DFT results

CaMn(SeO4)2 (I-4m2) was studied in r²SCAN+U, where its molar heat capacity at constant volume at 50 K equals 47 J/(mol K), its molar heat capacity at constant volume at 100 K equals 110 J/(mol K), its molar heat capacity at constant volume at 200 K equals 184 J/(mol K), its molar heat capacity at constant volume at 298 K equals 222 J/(mol K), its molar heat capacity at constant volume at 600 K equals 271 J/(mol K) and its molar heat capacity at constant volume at 1000 K equals 288 J/(mol K).

hexagonal FeSn8 (P-62m) was studied in PBEsol+DMFT, where its electronic heat capacity coefficient equals 18.603 mJ/(mol K²).

Within r²SCAN, tetragonal BaCaGa (I4mm) is found to have an E above hull of 46 meV per atom, a cohesive energy (E_coh) of 2.65 eV per atom, a DOS at EF of 0.29 per eV per atom, a γ_bare of 2.07 mJ/(mol K²) and a density of 3.77 g/cm3.

tetragonal Sr2Co4GaSi3 (P4mm) was studied in r²SCAN, where its E above hull equals 50 meV per atom, its cohesive energy (E_coh) equals 4.32 eV per atom, its DOS at EF equals 0.37 per eV per atom, its γ_bare equals 8.7 mJ/(mol K²) and its density equals 5.57 g/cm3.

Within r²SCAN, cubic EuHg2In (Fm-3m) is found to have an E above hull of 0.0 meV per atom, a cohesive energy (E_coh) of 1.88 eV per atom, a DOS at EF of 0.47 per eV per atom, a γ_bare of 4.40 mJ/(mol K²), a density of 10.98 g/cm3 and an E_form (SOC) of -0.542 eV per atom.

Within PBEsol+DMFT, the (110) face of cubic IrRhZnSi (F-43m) (thickness t = 4.2 Å) is found to have an electronic heat capacity coefficient of 6.712 mJ/(mol K²).

Within r²SCAN+rVV10, monoclinic K3SnAs3 (Cm) is found to have an E above hull of 56 meV per atom, a cohesive energy (E_coh) of 2.71 eV per atom, a DOS at EF of 0.12 per eV per atom, a γ_bare of 2.03 mJ/(mol K²), a density of 3.54 g/cm3 and an E_form (SOC) of -0.507 eV per atom.

monoclinic TeSe2 (C2) was studied in r²SCAN+rVV10, where its vib. entropy (50 K) equals 25.2 J/(mol K), its vib. entropy (100 K) equals 58.5 J/(mol K), its vib. entropy (200 K) equals 103.5 J/(mol K), its vib. entropy (298 K) equals 132.0 J/(mol K), its vib. entropy (600 K) equals 183.3 J/(mol K) and its vib. entropy (1000 K) equals 221.4 J/(mol K).

amorphous La82Zr18 oxide was studied in r²SCAN+rVV10 (remark: a learned potential made the glass), where its vibrational entropy (300 K) equals 3.08 k_B per atom and its zero-point energy equals 50.9 meV per atom.

CaWO4 (P2/c) was studied in r²SCAN, where its molar heat capacity at constant volume at 50 K equals 19.2 J/(mol K), its molar heat capacity at constant volume at 100 K equals 49.2 J/(mol K), its molar heat capacity at constant volume at 200 K equals 89.4 J/(mol K), its molar heat capacity at constant volume at 298 K equals 111.6 J/(mol K), its molar heat capacity at constant volume at 600 K equals 136.8 J/(mol K) and its molar heat capacity at constant volume at 1000 K equals 144.6 J/(mol K). In the lab, CaWO4 (I41/a) shows a heat capacity of 114.14 J/(mol K) (single crystal, 298 K).

Within PBEsol, orthorhombic InAl4As3Sb2 (Imm2) is found to have a lowest zone-centre optic mode frequency (negative when imaginary) of 47.05 cm-1, an orientation-averaged linear thermal expansion coefficient αL(300 K) of 3.372 ppm/°C, a Grüneisen coefficient at a temperature of 300 K of 0.428, a heat capacity at 300 K under constant pressure of 227.7 J/(mol K) and an entropy S at T = 298.15 K of 331.2 J/(mol K).

orthorhombic NbMnNiPt (Pmmm) was studied in r²SCAN, where its E above hull equals 95 meV per atom, its cohesive energy (E_coh) equals 5.41 eV per atom, its DOS at EF equals 0.30 per eV per atom, its γ_bare equals 2.84 mJ/(mol K²), its density equals 11.95 g/cm3 and its E_form (SOC) equals -0.410 eV per atom.

monoclinic Ca3PdCu (P2_1/m) was studied in r²SCAN, where its E above hull equals 23 meV per atom, its cohesive energy (E_coh) equals 3.20 eV per atom, its DOS at EF equals 0.44 per eV per atom, its γ_bare equals 5.25 mJ/(mol K²) and its density equals 3.71 g/cm3.

Nb6Ni16Si7 (Fm-3m) was studied in r²SCAN, where its E above hull equals 0.0 meV per atom, its cohesive energy (E_coh) equals 5.64 eV per atom, its DOS at EF equals 0.63 per eV per atom, its γ_bare equals 43.2 mJ/(mol K²) and its density equals 8.07 g/cm3.

A (100)-oriented film of TaGeSb (≈7-Å-thick layer with the outermost Ta substituted by Nb, indices in the ordered crystal's lattice basis) was studied in PBEsol+DMFT, where its electronic heat capacity coefficient equals 10.896 mJ/(mol K²).

cotunnite HfO2 (Pnma) was studied in r²SCAN, harmonic, at constant volume, where its Cv (r2SCAN, harmonic, T = 298 K) equals 55.5 J/(mol K). Measurements on HfO2 (P21/c) find a heat capacity of 60.3 J/(mol K) (298.15 K, evaluated compilation).